Task: estimate the r²SCAN+U result for CuNiTeO6 (P42nm).
Answer: electrons per atom (filled shells, Te 5p) 1.2, band centre from the Fermi level (filled shells, Te 5p) -5.97 eV, electrons per atom (filled shells, O 2p) 5.0 and band centre from the Fermi level (filled shells, O 2p) -3.22 eV

Task: estimate the r²SCAN+rVV10 result for tetragonal ZnAu$_2$Br$_4$ (I$\bar{4}$2m).
Answer: energy above hull 200 meV/atom, cohesive energy 2.48 eV/atom, density 6.57 g/cm³ and formation energy with spin-orbit coupling -0.271 eV/atom

Q: What does r2SCAN give for orthorhombic LaAsS$_3$ (Pna2$_1$)?
A: The energy of formation is -1.3 eV per atom.

Task: estimate the r2SCAN result for BaGeO2S (Cmcm).
Answer: density 4.51 g/cm³

Q: What does r2SCAN give for monoclinic Ag$_2$PdF$_8$ (P2$_1$/c)?
A: The electron mass (along b) is 2.2 m_e, the electron mass (normal to the ab plane) is 2.5 m_e and the electron mass (along a) is 9.0 m_e.

Q: What does r2SCAN give for NdAl2Ge2 (P-3m1)?
A: The shear modulus is 40.2 GPa, the Young's modulus is 102 GPa, the Poisson ratio is 0.28, the density is 5.25 g/cm³, the hydrostatic bulk modulus is 76.1 GPa and the universal anisotropy index is 1.0.

Task: estimate the r2SCAN result for monoclinic Ca$_2$Ir$_2$InAl$_3$ (Cm).
Answer: electrons per atom (filled shells, Al 3p) 2.3 and band centre from the Fermi level (filled shells, Al 3p) -3.04 eV

Q: What does r2SCAN give for the (10$\bar{1}$0) surface of hexagonal Ti$_6$SiAs$_2$ (P$\bar{6}$2m) (Ti-terminated, with As beneath)?
A: The tensile surface stress averaged over directions is 0.7 N/m.

Q: What does r²SCAN+D3(BJ) give for rhombohedral Ge$_6$H$_{12}$N$_3$OP (R3m)?
A: The calculated band gap is 2.9 eV.

Q: What does r2SCAN give for Y3Al2Ge4 (C2/m) (remark: metallic, and in good metals electrons carry most of the heat)?
A: The bulk over shear modulus is 1.56, the longitudinal sound speed is 5.30 km/s, the transverse sound speed is 3.12 km/s, the mean sound speed is 3.45 km/s, the Debye temperature is 369 K and the minimum lattice thermal conductivity is 0.83 W/(m K).

Q: What does HSEsol give for Si replacing B in monoclinic HZn$_2$BO$_4$ (P2$_1$) (25% Si doping)?
A: The calculated widest gap near the Fermi level is 2.271 eV, the calculated gap between filled and empty levels is 1.789 eV, the net spin moment of the cell is 1 μB and the largest spin moment on one atom is 0.229 μB.
In experiments on undoped HZn2BO4 (P21), the band gap is 5.33 eV (powder, 295 K, diffuse reflectance).

Task: estimate the optPBE-vdW result for CeNi2In (Fm-3m, No. 225) (with the lattice vectors of CeAu2In).
Answer: net moment 0.0 μB per atom